DFT-r2SCAN predicts that ordered Rb1.5Na0.5WO4 (P-3m1) has a calculated density of 4.98 g cm⁻³, an energy relative to the most stable decomposition products of 2 meV atom⁻¹ and a cohesion energy of 5.34 eV per atom.

PET-OMat-S (machine-learned potential) gives ordered Si1.5Ge0.5C (P63mc) a lowest optical-branch frequency at the BZ center (negative for an imaginary mode) of 53.47 cm-1.

HSE06@PBE predicts that a freestanding sheet of InSe has a calculated lowest direct bandgap of 2.873 eV.

DFT-r2SCAN predicts that Hf5TaFeIn (P4mm) has a magnetic moment per atom of 0.06 μ_B/atom.

DFT-r2SCAN predicts that In5CoNa (P4/mmm) has a magnetic moment per atom of 0.07 μ_B/atom.

r²SCAN+U predicts that VCrF5 (C2/c) has a calculated density of 3.79 g cm⁻³.

r²SCAN gives 10^19.4 cm⁻³ Ga-doped Si–20 at.% Ge grown at a temperature of 650 °C (remark: an upper limit) a log₁₀ of the charge carried by compensating defects in e per cm³ of 12.

r²SCAN+rVV10 predicts that BiNa6As (P4/nmm) has a ΔHf of -0.49 eV per atom.

PBEsol with the coupling to phonons predicts that CdHgLi2 (Fm-3m) has an electronic specific heat coefficient γ of 4.35 mJ/(mol K²).

DFT-PBEsol gives RuLaSi (P4/nmm) (compare: unasked) a GGA-PBEsol atomic volume of 20.78 A^3/atom and an E_f (PBEsol) of -0.798 eV per atom. When it is measured, the volume is 20.92 Å³/atom (diffraction).

DFT-PBE predicts that RuTe2 (Pa-3) has a volume of 22.8 A^3/atom. In the lab, it shows a volume of 21.75 Å³/atom (diffraction).

DFT-r2SCAN predicts that Cu5Sc3Y2Ge5 (R3m) has a volume of 17.5 A^3/atom.

DFT-PBE gives B3P3N8 (P-6) a shear modulus of 170 GPa and an E-modulus of 420 GPa.

DFT-PBEsol predicts that willemite-II Si3N4 ((110) plane strained biaxially by -4.5%, remaining dimensions unchanged) has an εs of 10.0. In the lab, unstrained Si3N4 (amorphous) shows a static permittivity of 7 (low-frequency).

DFT-r2SCAN gives Ca2C3 (C2/m) a magnetic moment per atom of 0.00 μ_B/atom.

DFT-r2SCAN gives BiPb3K3O6 (R3) a calculated energy band gap of 2.22 eV.

DFT-PBE gives NbTi (Fd-3m) (ISPIN = 1) a volume of 17.6 A^3/atom.

DFT-HSE06 predicts that BaSe (P63/mmc) has a calculated energy band gap of 3.15 eV. When BaSe (Fm-3m) is measured, the band gap is 3.58 eV.

HSE06@PBE predicts that Sn3ZrS8 (R-3m) (-3% [0001] uniaxial strain) has a calculated energy band gap of 1.47 eV.

DFT-HSE06 gives BeZn2Se3 (Imm2) a ΔHf of -0.88 eV per atom.

DFT-HSE06 predicts that GaYBa2Po5 (Cmc21) has a calculated energy band gap of 0.57 eV.

DFT-r2SCAN gives TaNbSi (P3m1) a lowest optical-branch frequency at the BZ center (negative for an imaginary mode) of 137.7 cm-1, a basal-plane resistivity due to electron-phonon scattering at 300 K of 18.37 uOhm cm, a phonon-induced electrical resistivity in the c direction at 300 K of 28.66 uOhm cm, an EPC constant λ of 0.441 and a mean free path le of conduction electrons at 300 K of 7.783 nm.

PBE0@PBE gives a (010)-oriented ordered Ga0.5Al0.5N surface (Pmc21) (film thickness 16.3 Å) a calculated lowest direct bandgap of 4.486 eV.

r²SCAN+rVV10 gives PdICl (Pc) an area-normalized exfoliation energy of 19.5 meV/Å^2.